DFT results

Within DFT-r2SCAN, tetragonal CuAl2 (space group I4/mmm) is found to have an EFG Vzz (Cu) of 0.53 ×10²¹ V/m², an EFG asymmetry (Cu) of 0.00, an abs(CQ) for Cu of 2.80 MHz, a highest NQR transition frequency for Cu of 1.40 MHz, an EFG Vzz (Al) of 0.25 ×10²¹ V/m² and an EFG asymmetry (Al) of 0.00. When CuAl2 (I4/mcm) is measured, the field gradient asymmetry is 0.413 (for Al, at room temperature, by nuclear magnetic resonance, on a polycrystal).

Within DFT-r2SCAN, PaPdCu4 (space group F-43m) is found to have an EFG Vzz (Pa) of 0.00 ×10²¹ V/m², an EFG Vzz (Pd) of 0.00 ×10²¹ V/m², an EFG Vzz (Cu) of -4.30 ×10²¹ V/m², an EFG asymmetry (Cu) of 0.00, an abs(CQ) for Cu of 22.9 MHz and a highest NQR transition frequency for Cu of 11.4 MHz.